formula	space group	experimental value	method	result
L12 Ag3Mg	-	volume = 17.34 Å³/atom (diffraction)	WC	atomic volume 17.3 A^3/atom
cubic RhCaKH6	F-43m	-	r2SCAN	ρ_calc 2.95 g/cm³; energy relative to competing phases -10 meV/atom; E_coh per atom 3.02 eV/atom